First-principles data

formula	symmetry	case	experiment	method	remark	result
zinc-blende ZnO	-	-	ZnO (hexagonal (C6v), P63mc): electron mass = 0.28 m_e (single crystal)	DFT (PBEsol)	-	electron effective mass m* 0.11 m_0
RbThTeF3	P3m1, trigonal	-	-	r2SCAN meta-GGA	-	ΔE_f -3.30 eV per atom
strontium chromium chloride (SrCrCl4)	I4/mcm, tetragonal	double counting: following, kelvin: 600	-	PBEsol+DMFT at 600 K	-	percentage of magnetic-ion-derived states at the poorer edge of the DMFT gap E_g, reported as 0 if E_g is zero or set by a wide band 78 %; site-averaged persistent magnetic moment μ_Cr in DMFT 4.0 μ_B
magnesium zinc sulfide (MgZnS2)	I-42d, tetragonal	-	-	r2SCAN meta-GGA	-	magnetic moment 0.00 μB per atom
Al	Fm-3m	+1.5% biaxial strain in the (001) plane	unstrained Al (Fm-3m): plasma energy = 14.98 eV, plasma energy = 15.3 eV (Drude fit to optical data), plasma energy = 12.5 eV (Drude fit to optical data), product of resistivity and mean free path = 7.6 10⁻¹⁶ Ω m² (single crystal, by Fuchs' model, residual resistivity against thickness)	PBE+D4	-	density of electronic states g(E) within roughly 0.2 eV on either side of the Fermi level 0.386 states/eV per atom; average band velocity magnitude at E_F 14.89 10⁵ m/s; directionally averaged bare plasma frequency 12.46 eV; ħω_p,ab 12.54 eV; c-axis unscreened plasma energy 12.28 eV; bulk resistivity × MFP, directional mean 5.044 10⁻¹⁶ Ω m²
CaS2O6	R-3m, rhombohedral	-	-	HSE06 hybrid DFT	-	average volume per atom 17.5 Å³/atom
sodium lithium tantalum oxide (NaLiTa2O6)	R3, rhombohedral	-	-	DFT (PBEsol)	-	direction-averaged hole mass m_h (harmonic mean) 2.422 m_0; G_Hill 81.85 GPa; polycrystalline Young's modulus (Hill) 200.4 GPa; C11 228.5 GPa; C12 45.74 GPa; C13 76.12 GPa
LaPb3	Pm-3m	at 8 GPa	-	DFT (PBEsol)	without LO-TO splitting	highest-frequency Γ mode without LO–TO splitting 146 cm^-1
yttrium iron carbide (YFeC)	P4_2/mmc, tetragonal	-	-	r2SCAN meta-GGA	-	ΔE_f -0.28 eV per atom
CsCl-type RuAl	-	under 5 GPa	-	PET-OMAD-S (machine-learned potential)	without LO-TO splitting	highest-frequency Γ mode without LO–TO splitting 332 cm^-1
nickel telluride (NiTe)	P6_3/mmc, hexagonal	in the PdTe lattice	-	PET-OMat-S (machine-learned potential)	-	minimum optical phonon frequency ω_min at the Γ point (imaginary modes negative) 33.55 cm^-1
VCr intermetallic	P4/nmm, tetragonal	-	-	DFT (PBE)	-	volumetric mass density 6.90 g/cc; energy above the convex hull of competing phases 21 meV per atom; crystal binding energy relative to isolated atoms 4.81 eV per atom; density of states at the Fermi level 0.79 per eV per atom
6H-SiC	P6_3mc, hexagonal	-	electron mass = 0.69 m_e (6H)	GFN1-xTB (tight binding)	-	electron effective mass m* 0.61 m_0
diamond (C)	-	biaxial ε_∥ = -1%, (001) plane	unstrained C (diamond, Fd-3m): smallest direct gap = 7.5 eV (approximate)	GLLB-SC	-	calculated E_g^dir 6.921 eV
copper zinc zirconium telluride (Cu2ZnZrTe4)	P-42m, tetragonal	-	-	r2SCAN meta-GGA	-	volumetric mass density 5.82 g/cc; energy above the convex hull of competing phases 47 meV per atom; crystal binding energy relative to isolated atoms 3.55 eV per atom
PtAl4 intermetallic	I4/mmm, tetragonal	-	-	DFT (PBEsol)	-	B_0 110 GPa